1. ZrS2I2 [No. 2]: ωB97X calculated minimum direct band gap 6.832 eV
2. alpha-Fe6Ga5: r2SCAN Fe rms displacement from equilibrium along a, ⟨u_a²⟩^(1/2), at 298 K 0.077 Å, u_rms(Fe) along b at 298 K 0.080 Å, √⟨u_c²⟩ of Fe at 298 K 0.078 Å, Ga rms displacement from equilibrium along a, ⟨u_a²⟩^(1/2), at 298 K 0.086 Å, u_rms(Ga) along b at 298 K 0.088 Å, √⟨u_c²⟩ of Ga at 298 K 0.092 Å
3. Al5As2Sb3 [No. 166], -2% biaxial strain parallel to (11-20): PBEsol lowest zone-center optical phonon frequency (negative if imaginary) 48.72 cm-1
4. Ca8Sb5Te [I-4], neutral Sb vacancy (site 1 of 2), 28-atom cell: r2SCAN (remark: doubtful: the average over energy may be far from the value at the Fermi level itself, and can even change the other way) density of states within about 0.4 eV of the Fermi energy 0.103 states/eV per atom
5. C6H16I2N2Pd [C2/c], at 2 GPa: r2SCAN+rVV10 volume per atom 9.6 Å^3/atom; vs measured: C6H16I2N2Pd (C2/c) at ambient pressure: volume 10.84 Å³/atom (100 K, diffraction)
6. trigonal chromium(III) sulfide: r2SCAN asymptotic Curie temperature -86 K; vs measured: Curie-Weiss temperature -525 K (trigonal, fitted over 210-1100 K)
7. Sc4ZrP5 [No. 71]: r2SCAN volume per atom 18.7 Å^3/atom
8. Ba6SrCa8 [R-3]: r2SCAN d(log moment)/d(log volume) 0.26, inverse volume compressibility 11.6 GPa
9. BaGe2As2 [No. 105], Se atom occupying an As lattice site, defect formation energy minimized over growth conditions: r2SCAN+rVV10 with HSE06 band edges defect formation enthalpy with the Fermi energy at midgap 1.35 eV
10. Co2Pd2Pt [Immm]: r2SCAN volume-normalised absorption cross-section of a small spherical particle in water over 400–700 nm 14 μm²/μm³, volume-normalised absorption cross-section of a small spherical particle in water over 700–1350 nm 3.4 μm²/μm³
11. Sr3Pt4Ge2 [C2/m]: r2SCAN+D3(BJ) density of states within about 0.2 eV of the Fermi energy 0.389 states/eV per atom
12. ZnAl6SiN8 [P-42m]: PBEsol static dielectric constant ε0 9.2